DFT results

formula & space group & case & functional & theoretical lowest direct bandgap [eV] & expt. \\
\hline
rock-salt sodium bromide & Fm$\bar{3}$m & pressure: 0.5 GPa & GGA-PBEsol & 4.144 & NaBr (Fm-3m) at ambient pressure: band gap = 7.4 eV \\
cubic aluminum phosphide & - & (001) biaxial strain, ε = -1% & HSE06 & 4.252 & unstrained AlP (zincblende, F-43m): smallest direct gap = 3.62 eV (298 K) \\
vacancy-ordered double perovskite rubidium hexachlorostannate & - & pressure: 1 GPa & HSE06@PBE & 3.781 & Rb2SnCl6 (Fm-3m) at ambient pressure: optical gap = 4.42 eV (powder, diffuse reflectance) \\
rock-salt magnesium selenide & Fm$\bar{3}$m & - & GW (G₀W₀@LDA) & 3.590 & MgSe (zinc blende, F-43m): band gap = 4.05 eV (300 K) \\
CuAu-ordered AlGaN$_{2}$ & - & (001) biaxial strain, ε = -0.5% & GW (G₀W₀@PBE) & 4.355 & - \\
perovskite potassium magnesium fluoride & - & pressure: 3 GPa & PW91 & 7.963 & - \\
AlInN$_{3}$Y & I4mm & - & PBE0@PBE & 2.667 & - \\
2H-LiNbS$_{2}$ & P6$_{3}$/mmc & -1.5% strain applied along the [0001] axis & LDA & 1.503 & - \\